Computed values

We ran PBEsol+DMFT on the vanadium platinum oxide VPtO4 (space group I4_1md, #109) (remark: not the ground state) and found that its Sommerfeld parameter γ is 50.034 mJ/(mol K²).
When La2RhN3 (space group Immm) is calculated with DFT-r2SCAN, the energy above the convex hull is 0.0 meV atom⁻¹, the crystal binding energy relative to isolated atoms is 5.71 eV atom⁻¹, the D(E_F) is 0.35 per eV per atom, the band value of the electronic specific heat coefficient is 4.98 mJ/(mol K²) and the theoretical density is 7.58 g/cm3.
When intermetallic Y2Pt4Zn5 (space group Fmmm, #69) is calculated with DFT-r2SCAN, the energy above the convex hull is 54 meV atom⁻¹, the crystal binding energy relative to isolated atoms is 4.28 eV atom⁻¹, the D(E_F) is 0.35 per eV per atom, the band value of the electronic specific heat coefficient is 9.1 mJ/(mol K²), the theoretical density is 10.83 g/cm3 and the E_form (SOC) is -0.778 eV atom⁻¹.
When Ba2In2Bi2As (space group C2/m) is calculated with r2SCAN+rVV10, the energy above the convex hull is 75 meV atom⁻¹, the crystal binding energy relative to isolated atoms is 3.30 eV atom⁻¹, the D(E_F) is 0.27 per eV per atom, the band value of the electronic specific heat coefficient is 4.48 mJ/(mol K²), the theoretical density is 7.09 g/cm3 and the E_form (SOC) is -0.742 eV atom⁻¹.
When Pr10C4Br15 (space group P-1, #2) is calculated with r2SCAN+rVV10, the energy above the convex hull is 0.0 meV atom⁻¹, the D(E_F) is 0.12 per eV per atom, the band value of the electronic specific heat coefficient is 7.8 mJ/(mol K²) and the theoretical density is 5.15 g/cm3.
We ran DFT-r2SCAN on the lanthanum yttrium silicide LaY2Si6 (space group P6/mmm, #191) and found that its energy above the convex hull is 82 meV atom⁻¹, its crystal binding energy relative to isolated atoms is 5.05 eV atom⁻¹, its D(E_F) is 0.65 per eV per atom, its band value of the electronic specific heat coefficient is 13.77 mJ/(mol K²) and its theoretical density is 4.49 g/cm3.
When β-Mn3Al9Si is calculated with DFT-r2SCAN, the energy above the convex hull is 0.0 meV atom⁻¹, the crystal binding energy relative to isolated atoms is 3.83 eV atom⁻¹, the D(E_F) is 0.38 per eV per atom, the band value of the electronic specific heat coefficient is 11.6 mJ/(mol K²) and the theoretical density is 3.90 g/cm3.
We ran DFT-r2SCAN on h-ScRuSi and found that its energy above the convex hull is 0.0 meV atom⁻¹, its crystal binding energy relative to isolated atoms is 5.97 eV atom⁻¹, its D(E_F) is 0.21 per eV per atom, its band value of the electronic specific heat coefficient is 1.50 mJ/(mol K²) and its theoretical density is 6.28 g/cm3. When ScRuSi (Pnma) is measured, the Sommerfeld coefficient is 12.09 mJ/(mol K²) (from 1.8 to 6 K, from the heat capacity, on a polycrystal).
When FeNi (space group C2/m) is calculated with DFT-r2SCAN, the energy above the convex hull is 91 meV atom⁻¹, the crystal binding energy relative to isolated atoms is 4.67 eV atom⁻¹, the D(E_F) is 0.62 per eV per atom, the band value of the electronic specific heat coefficient is 2.94 mJ/(mol K²) and the theoretical density is 8.48 g/cm3. When FeNi (tetrataenite, P4/mmm) is measured, the density is 8.275 g/cm³ (calculated from cell).
When Sr2MgAg4Sn3 (space group P-4m2) is calculated with DFT-r2SCAN, the energy above the convex hull is 42 meV atom⁻¹, the crystal binding energy relative to isolated atoms is 3.03 eV atom⁻¹, the D(E_F) is 0.44 per eV per atom, the band value of the electronic specific heat coefficient is 10.3 mJ/(mol K²), the theoretical density is 6.52 g/cm3 and the E_form (SOC) is -0.371 eV atom⁻¹.
We ran DFT-r2SCAN on PtSn2 and found that its volume change relative to the constituent elements is -3.36 %, its enthalpy of formation from the elements is -151.17 kJ/mol, its energy above the convex hull of competing phases is -6.78 kJ/mol, its modulus of elasticity in tension is 82.400 GPa, its K is 106.1 GPa and its shear modulus G is 30.1 GPa.
When C15 HoRh2 is calculated with DFT-r2SCAN, the energy above the convex hull is 0.0 meV atom⁻¹, the D(E_F) is 0.48 per eV per atom, the band value of the electronic specific heat coefficient is 3.36 mJ/(mol K²) and the theoretical density is 11.86 g/cm3.
We ran DFT-r2SCAN on intermetallic Sr4Rh9Ga5 (space group R-3m, #166) and found that its energy above the convex hull is 0.0 meV atom⁻¹, its crystal binding energy relative to isolated atoms is 4.54 eV atom⁻¹, its D(E_F) is 0.50 per eV per atom, its band value of the electronic specific heat coefficient is 21.1 mJ/(mol K²) and its theoretical density is 8.27 g/cm3.
When vivianite-type Ni3(PO4)2·8H2O is calculated with r2SCAN+U+rVV10, the heat capacity at 50 K and constant volume is 44 J/(mol K), the heat capacity at 100 K and constant volume is 163 J/(mol K), the heat capacity at 200 K and constant volume is 340 J/(mol K), the heat capacity at 298 K and constant volume is 459 J/(mol K), the heat capacity at 600 K and constant volume is 648 J/(mol K) and the heat capacity at 1000 K and constant volume is 751 J/(mol K).
When intermetallic MnAu5Zn4 (space group P4/mmm, #123) is calculated with DFT-r2SCAN, the energy above the convex hull is 11 meV atom⁻¹, the crystal binding energy relative to isolated atoms is 2.87 eV atom⁻¹, the D(E_F) is 0.28 per eV per atom, the band value of the electronic specific heat coefficient is 6.5 mJ/(mol K²), the theoretical density is 13.68 g/cm3 and the E_form (SOC) is -0.252 eV atom⁻¹.
When the chromium nickel antimonide CrNi12Sb3 (space group P4/mmm, #123) is calculated with DFT-r2SCAN, the energy above the convex hull is 37 meV atom⁻¹, the crystal binding energy relative to isolated atoms is 4.24 eV atom⁻¹, the D(E_F) is 0.70 per eV per atom, the band value of the electronic specific heat coefficient is 26.4 mJ/(mol K²), the theoretical density is 9.55 g/cm3 and the E_form (SOC) is -0.056 eV atom⁻¹.
When CaScAu4Zn2 (space group R-3m) is calculated with DFT-r2SCAN, the energy above the convex hull is 86 meV atom⁻¹, the crystal binding energy relative to isolated atoms is 3.43 eV atom⁻¹, the D(E_F) is 0.44 per eV per atom, the band value of the electronic specific heat coefficient is 8.40 mJ/(mol K²), the theoretical density is 10.96 g/cm3 and the E_form (SOC) is -0.596 eV atom⁻¹.
We ran DFT-r2SCAN on intermetallic Sc3Ni4Zn4 (space group Immm, #71) and found that its energy above the convex hull is 91 meV atom⁻¹, its crystal binding energy relative to isolated atoms is 3.68 eV atom⁻¹, its D(E_F) is 0.50 per eV per atom, its band value of the electronic specific heat coefficient is 12.9 mJ/(mol K²) and its theoretical density is 6.32 g/cm3.
When the ruthenium hafnium silicide Ru2HfSi (space group P4/mmm, #123) is calculated with DFT-PBEsol, the average linear CTE at room temperature is 7.639 10⁻⁶/K, the thermodynamic Grüneisen parameter γ_th at room temperature is 2.113, the heat capacity at constant pressure (300 K) is 93.28 J/(mol K) and the entropy at 298.15 K is 115.40 J/(mol K).
When Sn6As2Te3Se (space group C2/m, #12) is calculated with r2SCAN+rVV10, the energy above the convex hull is 41 meV atom⁻¹, the crystal binding energy relative to isolated atoms is 3.31 eV atom⁻¹, the D(E_F) is 0.43 per eV per atom, the band value of the electronic specific heat coefficient is 12.1 mJ/(mol K²), the theoretical density is 6.61 g/cm3 and the E_form (SOC) is -0.203 eV atom⁻¹.
We ran DFT-r2SCAN on the yttrium palladium oxide Y2PdO4 (space group Pbca, #61) and found that its vibrational entropy at 50 K is 9.1 J/(mol K), its vibrational entropy at 100 K is 35.7 J/(mol K), its vibrational entropy at 200 K is 95.2 J/(mol K), its vibrational entropy at 298 K is 145.6 J/(mol K), its vibrational entropy at 600 K is 253.4 J/(mol K) and its vibrational entropy at 1000 K is 339.5 J/(mol K).
When Au3Cd (space group Pm-3m) is calculated with r2SCAN, harmonic, the S_vib(298 K, r2SCAN) is 202.8 J/(mol K), the highest optical phonon frequency at the Gamma point calculated with r2SCAN without LO/TO splitting is 138 1/cm, the r2SCAN most negative phonon frequency (0 if no imaginary modes) is 0 1/cm, the lowest zone-centre optical mode frequency calculated with r2SCAN (negative if imaginary) is 65 1/cm, the r²SCAN mean phonon frequency is 81 1/cm and the vibrational zero-point energy at the r²SCAN level is 15.1 meV atom⁻¹.
We ran DFT-r2SCAN on the scandium gold germanide ScAuGe (space group Pnma, #62) and found that its energy above the convex hull is 27 meV atom⁻¹, its crystal binding energy relative to isolated atoms is 4.54 eV atom⁻¹, its D(E_F) is 0.12 per eV per atom, its band value of the electronic specific heat coefficient is 0.87 mJ/(mol K²), its theoretical density is 9.58 g/cm3 and its E_form (SOC) is -0.777 eV atom⁻¹.
When the lanthanum rhodium arsenide LaRhAs2 (space group R-3m, #166) is calculated with DFT-r2SCAN, the energy above the convex hull is 91 meV atom⁻¹, the crystal binding energy relative to isolated atoms is 4.89 eV atom⁻¹, the D(E_F) is 0.05 per eV per atom, the band value of the electronic specific heat coefficient is 0.44 mJ/(mol K²) and the theoretical density is 7.87 g/cm3.
When ScSbSe3 (space group P2_1/m, #11) is calculated with DFT-PBEsol, the lowest ω_opt(Γ) (< 0 if imaginary) is 45.85 1/cm, the average linear CTE at room temperature is 4.327 10⁻⁶/K, the thermodynamic Grüneisen parameter γ_th at room temperature is 0.178, the heat capacity at constant pressure (300 K) is 119.85 J/(mol K) and the entropy at 298.15 K is 200.05 J/(mol K).
When Cu3GeSeS3 (space group Cm, #8) is calculated with DFT-r2SCAN, the energy above the convex hull is 3 meV atom⁻¹, the crystal binding energy relative to isolated atoms is 3.77 eV atom⁻¹, the D(E_F) is 0.58 per eV per atom, the band value of the electronic specific heat coefficient is 10.96 mJ/(mol K²) and the theoretical density is 4.87 g/cm3.
We ran PBEsol+DMFT on the (101) face of lanthanum cobalt antimonide LaCoSb2 (space group P4/nmm, #129) (11.9 Å film) and found that its Sommerfeld parameter γ is 14.384 mJ/(mol K²).
We ran DFT-r2SCAN on Mn2Co2NiRhGa2 (space group P-4m2, #115) and found that its energy above the convex hull is 25 meV atom⁻¹, its crystal binding energy relative to isolated atoms is 4.36 eV atom⁻¹, its D(E_F) is 0.35 per eV per atom, its band value of the electronic specific heat coefficient is 6.64 mJ/(mol K²) and its theoretical density is 8.94 g/cm3.
We ran DFT-r2SCAN on amorphous magnesium-calcium-zirconium (45 at.% Mg, 36 at.% Ca and 19 at.% Zr) (remark: a learned potential made the glass; the alloy has partly unmixed) and found that its total DOS at the Fermi level is 0.83 per eV per atom and its bare electronic specific heat coefficient is 2.4 ×10⁻⁴ k_B/K per atom.
When YInP2O8 (space group I-4m2, #119) is calculated with DFT-r2SCAN, the average linear CTE at room temperature is 5.333 10⁻⁶/K, the linear thermal expansivity normal to the c-axis at room temperature is 5.611 10⁻⁶/K, the linear thermal expansion coefficient parallel to the c axis at room temperature is 4.776 10⁻⁶/K, the thermodynamic Grüneisen parameter γ_th at room temperature is 0.975, the heat capacity at constant pressure (300 K) is 199.6 J/(mol K) and the entropy at 298.15 K is 190.3 J/(mol K).
When intermetallic IrRh (space group R-3m, #166) is calculated with DFT-PBEsol, the entropy at 298.15 K is 66.44 J/(mol K).
When the (101) surface of ZrTiAg (space group P4/nmm) (9.7 Å film) is calculated with PBEsol+DMFT, the Sommerfeld parameter γ is 11.865 mJ/(mol K²).